DFT results

- HfMnN3Sr (P2_1/m, #11): r2SCAN+U and HSE06 high-frequency dielectric constant ε∞ 6.29, ionic dielectric constant ε_ion 25.4, refractive index n 2.51, double refraction 0.595, sub-bandgap reflectance 0.185, electronic dipole polarizability 15.0 Å³ per formula unit
- Ba3HfMnO9Ti (P3m1, #156): PET-OMat-S (machine-learned potential) B0 151 GPa
- Ba3SiO (Imma), at 1.5 GPa: r2SCANh calculated band-gap energy 0.5 eV [measured: Ba3SiO (orthorhombic inverse perovskite, Pnma) at ambient pressure: band gap 0.62 eV (ceramic, 300 K, diffuse reflectance)]
- amorphous Zr54La27Ti19 oxide: r2SCAN+rVV10 (remark: a learned potential made the glass) glass-limit thermal conductivity at 300 K from Cahill's formula 0.95 W/m-K, Cahill-Pohl minimum thermal conductivity at high temperature 1.1 W/m-K, longitudinal elastic wave speed 5.44 km s⁻¹, shear-wave velocity VS 2.77 km s⁻¹
- B4Mg3Si (P-6m2, #187): r2SCAN G 82 GPa, elastic modulus 201 GPa
- HfScZr (Cmcm, #63), partner: GaN(10-10), face: (0 1 0): r2SCAN+rVV10 with HSE06's edges r2SCAN+rVV10 n-type SBH with GaN(10−10) using band edges from HSE06 0.84 eV, hole barrier height Φh of the Schottky contact to GaN(10−10), calculated with r2SCAN+rVV10 and HSE06 band-edge positions 2.40 eV
- Al3CuNi2 (Cmmm, #65): r2SCAN B0 163 GPa
- C6H4N10S2Zn (C2/c, #15): r2SCAN+rVV10 shifted to the HSE06 gap calculated optical absorption onset relative to Eg 0.22 eV, direct absorption onset at α = 10 μm⁻¹ 2.77 eV, direct optical absorption coefficient α at λ = 589 nm 0.00 per μm, maximum theoretical PV efficiency for a 0.5-micrometer-thick absorber (direct absorption only) 7.1 %
- Mn4P2Y (P4_2/mnm, #136): r2SCAN electric field gradient Vzz at P 0.39 ×10²¹ V/m², P-site field-gradient asymmetry parameter 0.69
- Cu2NiTe4Zn (I-42m, #121): HSE06 magnitude of the largest Ni magnetic moment within atomic spheres 1.16 μ_B
- Y5Al4 (P21/c): r2SCAN enthalpy of formation -0.4 eV per atom
- F5FeSr (C2/c, #15): r2SCAN+U phonon cut-off frequency ν_max 654 1/cm, highest LO phonon frequency at Γ 654 1/cm, phonon band center 251 1/cm, Debye characteristic temperature from the first moment of the phonon spectrum 482 K, width of the largest phonon bandgap 0 1/cm, ZPVE 46.7 meV per atom